First-principles data

Calculations on tetragonal Hf2VPt (No. 123) with r2SCAN yield a magnetic moment per atom of 0.48 μB/atom. With r2SCAN, we obtain for orthorhombic CsCuO2 (No. 63) a mean phonon frequency ⟨ω⟩ for Cs atoms of 63 1/cm, a mean phonon frequency ⟨ω⟩ for Cu atoms of 280 1/cm and a mean phonon frequency ⟨ω⟩ for O atoms of 417 1/cm. With r2SCAN, we obtain for orthorhombic Zr3Rh2PdIn2Al (No. 38) an incompressibility of 138 GPa. Calculations on amorphous Si69Al17Ca14 oxynitride with 25% N with r2SCAN+rVV10 (remark: a learned potential made the glass) yield a dielectric constant (electronic part) of 2.80 and an ε(0) of 6.84. Calculations on rhombohedral SrCa2Ag2Ge2 (No. 166) with r2SCAN yield a magnitude of the Ge quadrupole coupling constant of 3.50 MHz and a max. NQR freq. (Ge) of 0.584 MHz. With rev-vdW-DF2, we obtain for chalcopyrite silver gallium disulfide a vL of 4.40 km/s, a transverse elastic wave velocity of 2.00 km/s and a Debye temperature of 238 K. When it is measured, the Debye temperature is 255 K (single crystal). With r2SCAN with spin–orbit coupling, we obtain for p-type conduction in monoclinic Ca4Hf4O11 (No. 6) (remark: The undoped crystal's own electrons and holes change the coefficient by 10 μV/K or more up to 10¹⁸ per cm³ at 900 K, and the second set's often at heavier doping and lower temperature too. Those values hang on the gap, and on giving electrons and holes the same relaxation time. r2SCAN usually makes a gap too narrow. HSE06 gives these bands a gap of 1.52 eV) a Seebeck coefficient at 600 K and a carrier concentration of 1e+18 cm⁻³ of 545 uV/K, a Seebeck coefficient at 600 K and a carrier concentration of 1e+19 cm⁻³ of 349 uV/K, a Seebeck coefficient at 600 K and a carrier concentration of 1e+20 cm⁻³ of 171 uV/K and a Seebeck coefficient at 600 K and a carrier concentration of 1e+21 cm⁻³ of 69 uV/K. Calculations on CdCl2-type manganous chloride with r2SCAN+U+rVV10 yield a specific heat cv at 298 K of 0.559 J/g·K. Calculations on the Ga0.3125Al0.6875N/AlN interface on AlN(10−10) with HSE06 with spin–orbit coupling (remark: this method failed a lab check: barrier for holes) yield a VBM of the first layer relative to the second layer of 0.289 eV. With r2SCAN+rVV10, we obtain for rhombohedral PtNi (No. 166) (+1% (11-20) biaxial strain, out-of-plane dimension fixed) a mean density of states in a window of roughly ±0.2 eV centred on EF of 0.608 states/eV per atom, an average electron speed at the Fermi level of 5.508 10⁵ m/s, a spin polarization near EF of -40.73 %, a maximum local spin moment of 0.995 μB, a strain-induced change in total energy of 4.308 meV atom⁻¹ and an average of the two in-plane principal stresses (tension taken as positive) of 5.059 GPa. Measurements on unstrained Ni0.5Pt0.5 (alloy, Fm-3m) find an ordered moment of 0.28 μB (for Ni, magnetic diffuse neutron scattering). Calculations on tetragonal MoW (No. 129) (2:2 superlattice) with LDA yield a computed band-gap energy of 0.00 eV. With r2SCAN, we obtain for tetragonal Fe3Ir (No. 139) a nearest-neighbour spacing d(Fe–Fe) of 2.53 Å and a minimum Fe–Ir interatomic distance of 2.53 Å. With r2SCAN, we obtain for monoclinic Be2Ge2As3P (No. 5) (T = 600 K) a 100 × F_cubic/F_harmonic at classical thermal displacements of 21, a % of heat-carrying phonon scattering from 4ph processes of 12 and a coherence contribution to lattice thermal conductivity in percent of 0.00. With r2SCAN+rVV10, we obtain for a two-layer CrP2S7 slab (remark: this method failed a lab check: work of separation) a work of adhesion (Wad) of 0.16 J/m2. Calculations on orthorhombic HoAsS (No. 62) (T = 300 K) with r2SCAN (remark: metallic, and in good metals electrons carry most of the heat; the lattice part leaves out scattering by electrons, so may be too high) yield a lattice thermal conductivity along the a axis within a single 100 nm grain of 2.4 W m-1 K-1, an intragrain lattice thermal conductivity along b for a grain size of 100 nm of 8.9 W m-1 K-1 and a single-grain lattice thermal conductivity κl (c axis, 100 nm grain) of 8.0 W m-1 K-1. With r2SCAN, we obtain for monoclinic Y2Te4O11 (No. 15) a n(Y 4d) per atom summed over filled states of 1.1, an occupied Y 4d band centre relative to the VBM of -3.29 eV, a n(Te 5s) per atom summed over filled states of 1.3, an occupied Te 5s band centre relative to the VBM of -8.07 eV, a n(Te 5p) per atom summed over filled states of 1.9 and an occupied Te 5p band centre relative to the VBM of -4.28 eV. With r2SCAN, we obtain for Pt9SnSb2 (P2/m) an E_form of -0.20 eV/atom. Calculations on orthorhombic Na2TlNbSe4 (No. 42) with r2SCAN+rVV10 shifted to the HSE06 gap yield a n (E ∥ a, λ = 589 nm) of 3.14, a nb(589 nm) of 3.05 and a RI at 589 nm (along c) of 3.21. Calculations on tetragonal Ta4NbRh5 (No. 123) with r2SCAN yield an average interband ε₂ between 800 and 2500 nm of 22. Calculations on monoclinic Ho5Ir2 (No. 15) with r2SCAN yield a worst-axis ρ0λ of 36.6 ×10⁻¹⁶ Ω m². Calculations on tetragonal MgZr4Zn (No. 123) with r2SCAN (remark: metallic, and in good metals electrons carry most of the heat) yield a carrier thermal conductivity at 300 K according to the Wiedemann–Franz law of 11 W m-1 K-1, a Pugh ratio (K/G) of 2.21, a longitudinal sound velocity vL of 4.68 km/s, a shear-wave speed cs of 2.49 km/s, an average sound speed v_avg of 2.78 km/s, a Debye temperature of 296 K and an amorphous limit of the lattice thermal conductivity of 0.69 W m-1 K-1. Calculations on orthorhombic MnPd2 (No. 62) (T = 300 K) with r2SCAN yield a median mean free path (MFP) of heat-conducting phonons of 11 nm, a median group velocity vg of the heat carriers of 2.2 km/s and a median relaxation time τ of the heat carriers of 4.6 ps. Calculations on holes in RbPt2Se3 (R-3m) with r2SCAN with spin–orbit coupling (remark: The undoped crystal's own electrons and holes change the coefficient by 10 μV/K or more up to 10¹⁹ per cm³ at 900 K, and the second set's often at heavier doping and lower temperature too. Those values, of which some even have their sign reversed, hang on the gap, and on giving electrons and holes the same relaxation time. r2SCAN usually makes a gap too narrow. HSE06 gives these bands a gap of 1.53 eV) yield a Seebeck coefficient at 300 K and a carrier concentration of 1e+18 cm⁻³ of 619 uV/K, a Seebeck coefficient at 300 K and a carrier concentration of 1e+19 cm⁻³ of 422 uV/K, a Seebeck coefficient at 300 K and a carrier concentration of 1e+20 cm⁻³ of 232 uV/K and a Seebeck coefficient at 300 K and a carrier concentration of 1e+21 cm⁻³ of 78 uV/K. With r2SCAN, we obtain for monoclinic Fe2As3S (No. 6) a mean Bader atomic volume of iron of 10.3 Å^3, a mean Bader atomic volume of arsenic of 17.4 Å^3 and a mean Bader atomic volume of sulfur of 17.0 Å^3. With HSE06, we obtain for monoclinic CrTi2HfN4 (No. 8) (remark: doubtful) a magnetic moment per atom of 0.12 μB/atom. Calculations on orthorhombic LaYO3(100) covered by tetragonal BaWO4(001) with r2SCAN+rVV10 yield an ideal work of separation (W_sep) of 0.97 J/m2, a minimum interfacial distance of 2.39 Å and a potential step due to the interface dipole of 0.05 eV. With r2SCAN shifted to the HSE06 gap, we obtain for monoclinic silver indium pyrophosphate (AgInP2O7) (No. 14) a zero-frequency electronic refractive index of 1.68, an electronic contribution to the dielectric constant of 2.83, a refractive index at 589 nm of 1.70, a long-wavelength Δn of 0.017, a Δn at 589 nm of 0.018 and an Abbe no. of 64. Calculations on V(Cu) in tetragonal Cu2MgTiS4 (No. 121) with DD-RSH-CAM yield a (0/-) defect level above the top of the valence band of 0.90 eV and a (0/-) defect level below the bottom of the conduction band of 1.73 eV. Calculations on trigonal B4N2PAs (No. 156) (under +1.5% shear between [11-20] and [0001]) with HSE06 (remark: doubtful) yield a computed band-gap energy of 0.37 eV. Calculations on CaTaO2N (I4/mcm) with r2SCAN yield a linear pressure coefficient of Eg of 2.4 meV/GPa, a computed band gap volume deformation potential of -0.47 eV, a computed direct band gap deformation potential ∂Eg,dir/∂ln V of -0.87 eV and a bulk modulus under hydrostatic loading of 197 GPa. Calculations on non-crystalline As50Ge8In10Se32 with r2SCAN+rVV10 (remark: a learned potential made the glass; its conductivities tend to be high) yield a minimum thermal conductivity κ_min at 300 K from the Cahill model of 0.35 W m-1 K-1, a Cahill minimum lattice thermal conductivity κ_min at high temperature of 0.36 W m-1 K-1, a vL of 2.76 km/s and a transverse acoustic velocity of 1.51 km/s. Calculations on orthorhombic Tb3O2(SeO3)2Cl (No. 62) with r2SCAN yield an avg. Bader charge (Tb) of 2.23 e, an avg. Bader charge (Se) of 2.07 e, an avg. Bader charge (Cl) of -0.78 e and an avg. Bader charge (O) of -1.26 e.